Simulation summary

r2SCAN+rVV10 run on La3TlO [Pm-3m] finished: volume = 26 Å³ per atom
LDA run on O3-NaScO2, at 4 GPa finished: volume = 11 Å³ per atom; vs measured: NaScO2 (R-3m) at ambient pressure: volume 11.77 Å³/atom (diffraction)
r2SCAN run on LuScZrO5 [Cc] finished: volume = 13 Å³ per atom
r2SCAN run on F5 In1 Sn2 [P-1, triclinic] finished: volume = 20 Å³ per atom